Calculated properties

## trigonal SrIr2P2 [P3_221, trigonal]
r2SCAN meta-GGA results
average linear thermal expansion coefficient at room temperature: 6.9 10⁻⁶/K
average linear thermal expansion coefficient between 300 and 1000 K: 7.5 10⁻⁶/K
mean linear CTE at room temperature (full QHA): 7.2 10⁻⁶/K
average Gruneisen parameter at room temperature: 1.47
isochoric temperature derivative of pressure at room temperature: 2.9 MPa/K
zero-point lattice expansion ΔV/V: 0.39 % of volume

## cubic ordered In1.5Ga0.5O3 [Ia-3, cubic]
r2SCAN meta-GGA results
average linear thermal expansion coefficient at room temperature: 7.5 10⁻⁶/K
average linear thermal expansion coefficient between 300 and 1000 K: 8.8 10⁻⁶/K
mean linear CTE at room temperature (full QHA): 7.7 10⁻⁶/K
average Gruneisen parameter at room temperature: 1.45
isochoric temperature derivative of pressure at room temperature: 3.9 MPa/K
zero-point lattice expansion ΔV/V: 0.71 % of volume

## hexagonal SrPtSb [P-6m2, hexagonal]
r²SCAN+rVV10 results
average linear thermal expansion coefficient at room temperature: 12.2 10⁻⁶/K
mean linear CTE at room temperature (full QHA): 13.0 10⁻⁶/K
electronic part of the thermal expansion: 0.2 10⁻⁶/K
average Gruneisen parameter at room temperature: 1.40
isochoric temperature derivative of pressure at room temperature: 2.2 MPa/K
zero-point lattice expansion ΔV/V: 0.28 % of volume

## stannite Cu2ZnGeTe4
r²SCAN+rVV10 results
average linear thermal expansion coefficient at room temperature: 9.6 10⁻⁶/K
average linear thermal expansion coefficient between 300 and 1000 K: 10.1 10⁻⁶/K
mean linear CTE at room temperature (full QHA): 10.1 10⁻⁶/K
electronic part of the thermal expansion: 0.1 10⁻⁶/K
average Gruneisen parameter at room temperature: 1.08
isochoric temperature derivative of pressure at room temperature: 1.6 MPa/K

## mackinawite (FeS)
r²SCAN+rVV10 results
average linear thermal expansion coefficient at room temperature: 12.9 10⁻⁶/K
mean linear CTE at room temperature (full QHA): 14.1 10⁻⁶/K
average Gruneisen parameter at room temperature: 0.49
isochoric temperature derivative of pressure at room temperature: 0.98 MPa/K
zero-point lattice expansion ΔV/V: 0.59 % of volume
average atomic volume at room temperature: 18.62 Å3/atom
observed: volume = 17.03 Å³/atom (298 K, diffraction); FeS (phase not stated): linear thermal expansion coefficient = 22.1 10⁻⁶/K (293 to 1273 K)

## hexagonal TiCrP [P-62m, hexagonal]
r2SCAN meta-GGA results
average linear thermal expansion coefficient at room temperature: 10.9 10⁻⁶/K
mean linear CTE at room temperature (full QHA): 11.9 10⁻⁶/K
electronic part of the thermal expansion: 0.1 10⁻⁶/K
average Gruneisen parameter at room temperature: 2.23
isochoric temperature derivative of pressure at room temperature: 6.3 MPa/K
zero-point lattice expansion ΔV/V: 0.72 % of volume

## cubic PuB6 [Pm-3m, cubic]
r2SCAN meta-GGA results
average linear thermal expansion coefficient at room temperature: 5.1 10⁻⁶/K
average linear thermal expansion coefficient between 300 and 1000 K: 7.1 10⁻⁶/K
mean linear CTE at room temperature (full QHA): 5.2 10⁻⁶/K
electronic part of the thermal expansion: 0.1 10⁻⁶/K
average Gruneisen parameter at room temperature: 1.11
isochoric temperature derivative of pressure at room temperature: 2.5 MPa/K

## pyrochlore iridate Y2Ir2O7
r2SCAN meta-GGA results
average linear thermal expansion coefficient at room temperature: 6.8 10⁻⁶/K
average linear thermal expansion coefficient between 300 and 1000 K: 8.0 10⁻⁶/K
mean linear CTE at room temperature (full QHA): 7.1 10⁻⁶/K
electronic part of the thermal expansion: -0.1 10⁻⁶/K
average Gruneisen parameter at room temperature: 1.62
isochoric temperature derivative of pressure at room temperature: 4.3 MPa/K

## Zn4Se3S [R3m]
r2SCAN meta-GGA results
average linear thermal expansion coefficient at room temperature: 7.8 10⁻⁶/K
average linear thermal expansion coefficient between 300 and 1000 K: 8.3 10⁻⁶/K
mean linear CTE at room temperature (full QHA): 8.0 10⁻⁶/K
average Gruneisen parameter at room temperature: 0.88
isochoric temperature derivative of pressure at room temperature: 1.6 MPa/K
zero-point lattice expansion ΔV/V: 0.44 % of volume

## hexagonal LaCrGe3 [P6_3/mmc, hexagonal]
r2SCAN meta-GGA results
average linear thermal expansion coefficient at room temperature: 15.4 10⁻⁶/K
average linear thermal expansion coefficient between 300 and 1000 K: 16.0 10⁻⁶/K
mean linear CTE at room temperature (full QHA): 16.7 10⁻⁶/K
electronic part of the thermal expansion: 0.1 10⁻⁶/K
average Gruneisen parameter at room temperature: 1.69
isochoric temperature derivative of pressure at room temperature: 3.4 MPa/K

## Ba3CaRu2O9 [P-3m1]
r2SCAN meta-GGA results
average linear thermal expansion coefficient at room temperature: 10.3 10⁻⁶/K
average linear thermal expansion coefficient between 300 and 1000 K: 11.6 10⁻⁶/K
mean linear CTE at room temperature (full QHA): 10.9 10⁻⁶/K
average Gruneisen parameter at room temperature: 1.64
isochoric temperature derivative of pressure at room temperature: 3.9 MPa/K
zero-point lattice expansion ΔV/V: 0.71 % of volume